Task: estimate the HSE06 result for Pb₁₅MgZr₁₆O₄₈ (#44).
Answer: net spin moment 0.00 μB per atom

Q: What does r2SCAN give for Pt₂CuIn (#123)?
A: The ħω_max is 27 meV.

Task: estimate the r2SCAN result for La₆NiGa₂ (#189).
Answer: optical dielectric constant (real part, 633 nm) -12 and Im(ε) at 633 nm 23

Q: What does vdW-DF2 give for Si substituting for As (site 3 of 5) in Al2B4PAs5 (Cm) (1 in 15)?
A: The calculated largest Eg near the Fermi energy is 0.712 eV and the calculated gap between the highest occupied and lowest unoccupied levels is 0.000 eV.

Q: What does r2SCAN give for SrPt₂Sn₄ (#62)?
A: The plasma energy ħω_p is 3.20 eV, the vF,rms is 4.24 ×10⁵ m/s, the product of resistivity and mean free path is 24.3 ×10⁻¹⁶ Ω m², the minimum plasma frequency is 2.75 eV, the plasma frequency along the direction where it is highest is 3.81 eV and the product of resistivity and electron mean free path along the most favourable axis is 18.9 ×10⁻¹⁶ Ω m².

Task: estimate the r2SCAN+rVV10 with HSE06 band edges result for Na on Pr's site in NaPrTe2 (Fd-3m) (in the growth that favours it most) (remark: further charges may be stable).
Answer: defect formation enthalpy with the Fermi energy at midgap 0.49 eV

Task: estimate the r2SCAN result for Tl₃ErSe₃ (#148).
Answer: density ρ 7.50 g/cm³ and decomposition energy (negative if stable) 52 meV/atom

Q: What does PBEsol give for BaZn2Sb2 (P-3m1)?
A: The mean atomic volume is 28.0 A^3/atom.

Q: What does r2SCAN give for WCoPt₆ (#12)?
A: The number of electrons in occupied 5d states per W atom is 4.8, the occupied W 5d band centre relative to EF is -3.74 eV, the number of electrons in occupied 3d states per Co atom is 7.6, the occupied Co 3d band centre relative to EF is -2.70 eV, the number of electrons in occupied 5d states per Pt atom is 8.9 and the occupied Pt 5d band centre relative to EF is -3.72 eV.

Task: estimate the HSE06 result for BaMgPd₂Zn₂ (#164) ((11-20) biaxial strain, ε = -0.5%).
Answer: lowest zone-center optical phonon frequency (negative if imaginary) 56.73 cm⁻¹

Task: estimate the r2SCAN+rVV10 result for Ba₃AlAs₃ (#64) (at a temperature of 300 K).
Answer: percentage ratio of third-order to harmonic forces under classical thermal sampling 20, percentage contribution of four-phonon processes to the scattering of heat-carrying phonons 5 and percentage contribution of tunneling to thermal conductivity 15

Q: What does PBEsol+SOC give for CoPt3 (C2/m) (+3.6% biaxial strain in the (001) plane)?
A: The net spin moment is 0.70 μB per atom.
In experiments on unstrained Co0.25Pt0.75 (Pm-3m), the saturation moment per atom is 0.7 μB.

Q: What does r2SCAN give for Pd6PtAg (P4/mmm)?
A: The plasma energy ħω_p is 4.89 eV, the vF,rms is 3.58 ×10⁵ m/s, the product of resistivity and mean free path is 9.83 ×10⁻¹⁶ Ω m², the minimum plasma frequency is 4.28 eV, the plasma frequency along the direction where it is highest is 5.17 eV and the product of resistivity and electron mean free path along the most favourable axis is 9.05 ×10⁻¹⁶ Ω m².

Task: estimate the r2SCAN result for Cu₆ZnGa (#187).
Answer: Drude plasma frequency 7.8 eV, rms electron speed at EF 1.01 ×10⁶ m/s, logarithmic average phonon frequency ω_log 16 meV, Allen–Dynes root-mean-square phonon frequency ω2 18 meV, λ⟨(ħω)²⟩ 78 meV² and phonon energy at 50% of the integrated e-ph coupling strength λ 16 meV

Q: What does r2SCAN give for Mg2ZrCo9 (R-3m)?
A: The Zr 4d PDOS at EF (states/eV/Zr atom) is 0.97 and the Co 3d PDOS at EF (states/eV/Co atom) is 0.92.

Q: What does r2SCAN give for Ce substituting for Sc in wolframite-type ScNbO4 (P2/c) (1 in 4)?
A: The net μ_spin per cell is 1 Bohr magnetons and the max. atomic spin moment ms is 0.882 Bohr magnetons.